{"formula": "InYO2", "sg": "R-3m, No. 166", "xc": "LDA", "density of states within about 0.2 eV of the Fermi level [states/eV per atom]": 0.203, "mean Fermi velocity [10⁵ m/s]": 5.421}
{"formula": "Bi2MoO6(110) deposited on KN3(112)", "xc": "r2SCAN+rVV10", "work of separation [J/m²]": 0.53, "shortest distance across [Å]": 2.37, "interface dipole [eV]": 0.64}
{"formula": "YCoRh2B", "sg": "P4/mmm, No. 123", "xc": "r2SCAN", "unscreened plasma energy of free electrons [eV]": 2.96, "least unscreened plasma energy over polarisations [eV]": 2.71, "lowest plasmon [eV]": 14.10, "sunlight absorbed by an opaque piece [%]": 47, "daylight through a 10 nm film [%]": 15, "width of hyperbolic range [eV]": 0.00}
{"formula": "Sc3As2S", "sg": "P-3m1, No. 164", "xc": "PBEsol", "lattice constant a [Å]": 3.769, "lattice constant c [Å]": 9.220, "density [g/cm³]": 4.638, "mean distance to the nearest neighbour [Å]": 2.656}
{"formula": "Sr2Cu4GeSi3", "sg": "P-4m2", "xc": "r2SCAN", "permittivity at 633 nm (ε1)": -8.5, "permittivity at 633 nm (ε2)": 8.8}
{"formula": "GeSiC", "sg": "P1, No. 1", "case": "neutral interstitial H atom (H_i), 48-atom cell", "xc": "HISS", "density of states within about 0.4 eV of the Fermi level [states/eV per atom]": 0.037}
{"formula": "Sc3NbO", "sg": "Pm-3m, No. 221", "xc": "r2SCAN", "colour CIELAB (L*)": 78, "colour CIELAB (a*)": -4, "colour CIELAB (b*)": -1, "colour CIELAB (C*)": 4}
{"formula": "Ba2Ag", "sg": "P31m, No. 157", "case": "Zn incorporated on the Ag sublattice (ZnAg) (site 1 of 2), 1 in 9", "xc": "MACE-MPA-0 (machine-learned potential)", "substitution energy [eV]": 0.23}
{"formula": "NiPd3S4", "sg": "P42/m, No. 84", "case": "mobile electrons", "xc": "HSE06+SOC", "Seebeck coefficient at 300 K (doping 1e+18 per cm³) [μV/K]": -471, "Seebeck coefficient at 300 K (doping 1e+19 per cm³) [μV/K]": -274, "Seebeck coefficient at 300 K (doping 1e+20 per cm³) [μV/K]": -95, "Seebeck coefficient at 300 K (doping 1e+21 per cm³) [μV/K]": -34}
{"formula": "Hf5Mo", "sg": "Cmmm, No. 65", "xc": "HISS", "lowest optical phonon at the zone centre (negative if imaginary) [cm⁻¹]": 68.84}
{"formula": "c-BAs", "case": "+2.25% shear strain between [110] and [001]", "xc": "r2SCAN", "computed smallest direct gap [eV]": 3.148, "measured": "unstrained BAs (F-43m): smallest direct gap 4.12 eV (298 K, ellipsometry)"}
{"formula": "BaIr2GaSn", "sg": "P4/nmm, No. 129", "xc": "r2SCAN", "bulk modulus [GPa]": 108}
{"formula": "B3 CaS", "xc": "vdW-DF3-opt2", "computed band gap [eV]": 3.55, "measured": "CaS (Fm-3m): band gap 4.43 eV"}
{"formula": "stannite Cu2ZnSiSe4", "xc": "r2SCAN", "rms displacement at 298 K (Cu, c) [Å]": 0.126, "rms displacement at 298 K (Cu, perpendicular to c) [Å]": 0.126, "rms displacement at 298 K (Zn, c) [Å]": 0.117, "rms displacement at 298 K (Zn, perpendicular to c) [Å]": 0.112, "rms displacement at 298 K (Si, c) [Å]": 0.088, "rms displacement at 298 K (Si, perpendicular to c) [Å]": 0.088}
{"formula": "SrZn2CdGa", "sg": "I4mm, No. 107", "xc": "PET-MAD-S 1.6 (machine-learned potential)", "bulk modulus [GPa]": 52}
{"formula": "Y8Ge3AsTe4", "sg": "R-3m, No. 166", "xc": "r2SCAN+rVV10", "electrons per atom (filled shells, Y 4d)": 2.0, "electrons per atom (filled shells, Ge 4s)": 1.4, "band centre from the Fermi level (filled shells, Ge 4s) [eV]": -8.20, "electrons per atom (filled shells, Ge 4p)": 3.3, "band centre from the Fermi level (filled shells, Ge 4p) [eV]": -1.74, "electrons per atom (filled shells, As 4s)": 1.5}